First-principles data

Crystal	Space group	Case	lab value	Method	Result
SnGeSi2O8	Cmmm	-	-	DFT (PBE)	min. optical phonon freq. at Γ (imag. as negative) 151.4 cm^-1
B6O (hexaboron monoxide)	R-3m	-	-	AFQMC on the volume (against r2SCAN)	volume correction ΔV/V from AFQMC -0.1 %
Dy2PdPt3In2	R3m	-	-	DFT (PBE)	ΔEf -0.90 eV/atom
CsCl-type PdAl (110) surface	-	-	-	r2SCAN meta-GGA	vacuum work function 4.84 eV
alpha-cadmium diphosphide	-	-	-	r2SCAN+rVV10	magnetic moment 0.00 Bohr magnetons per atom
Rb2Li12S7	P-6	-	-	r2SCAN+rVV10	ρ 2.28 g cm⁻³; cohesive energy 3.48 eV/atom
Ca2MgGaN3	Cm	-	-	r2SCAN meta-GGA	ΔEf -0.92 eV/atom
Zr2Cl	R-3m	-	-	r2SCAN+rVV10	ΔEf -1.01 eV/atom
ZnGeN2 (zinc germanium dinitride)	R-3m	-1.2% isotropic strain within the (0001) plane	-	mBJ	electron band mass 0.37 m_0
AlB2-type tantalum diboride	P6/mmm	-3% isotropic strain within the (11-20) plane	unstrained TaB2 (P6/mmm): volume 8.90 Å³/atom (diffraction)	DFT (PBE)	cell volume per atom 8.8 Å3/atom
TiAs2S5	C2	-	-	vdW-DF-cx	energy cost of exfoliation per unit area (ΔE_exf) 25.2 meV/Å^2
RbNbMoO6	R3m	-	-	DFT (PBE)	ΔEf -2.19 eV/atom
PdZn2	Pnma	wavelength: 633, thickness: 10	-	r2SCAN meta-GGA	CIELAB b* 10; C* 10; solar absorption efficiency of a flat surface 29 %; T_vis (daylight, 10 nm thick film) 24 %; width of the hyperbolic energy window 0.00 eV; reflectance difference between polarizations at 633 nm 14 points
FeCrO3F3	C2/m	-	-	DFT (PBE)	ΔEf -1.92 eV/atom
Na3TaTe4	I-43m	-	-	r2SCAN meta-GGA	high-frequency dielectric constant 7.18
tetragonal yttrium(III) phosphate	-	-	-	Boltzmann equation in r2SCAN	r2SCAN direction-averaged lattice thermal conductivity κL at 600 K 8.3 W m⁻¹ K⁻¹